Experiment gives NbSe2 (P63/mmc) a Sommerfeld coefficient of 19.08 mJ/(mol K²) (from 0.6 to 10 K, by relaxation calorimetry, on a single crystal) and a band gap of 0 eV (a metal, no gap). When 2H-niobium diselenide is calculated with r2SCAN+DMFT on the frontier bands at 600 K, paramagnetic, the mass enhancement by DMFT on the frontier bands is 1.1, the electronic heat capacity coefficient γ by DMFT on the frontier bands, per formula unit is 7.3 mJ/(mol K²), the paramagnet's gap by DMFT on the frontier bands is 0.0 eV and the paramagnet's lasting local moment along one axis by DMFT on the frontier bands is 0.3 μB.